Crystal; Symmetry; Theory; Mean atomic volume [Å^3/atom]; observed
CsSnVO4; P3m1, trigonal; r2SCAN+rVV10; 21.5; -
LiCa3NbN4; P-1, triclinic; r2SCANh; 15.2; -
Li2MgC; Fm-3m; DFT (r2SCAN); 9.9; -
LuRu2Si2; I4/mmm, tetragonal; DFT (LDA); 15.6; volume = 16.06 Å³/atom (diffraction)
CaRu2P2; I4/mmm; DFT (r2SCAN); 16.2; -
Er2Th3Mg3; Im-3m, cubic; DFT (r2SCAN); 29.5; -
LiNO3; R-3c; RPBE; 10.9; -
LaPb3; Pm-3m, cubic; PBE+D3(BJ); 29.7; volume = 29.52 Å³/atom (diffraction)
K4P2O7; C2, monoclinic; DFT (r2SCAN); 17.3; -
spinel Na2WO4; -; DFT (r2SCAN); 13.4; volume = 13.59 Å³/atom (298 K, diffraction)
Lu2CBr2; P-3m1; HSE06+D3; 21.5; -
Be2As2O7; P-3, trigonal; r2SCAN+rVV10; 13.6; -